compound & symmetry & method & atomic volume [Å³/atom] & measured \\
\hline
copper indium telluride (CuInTe2) & R3m & rev-vdW-DF2 & 31.4 & CuInTe2 (I-42d): volume 29.33 Å³/atom (diffraction) \\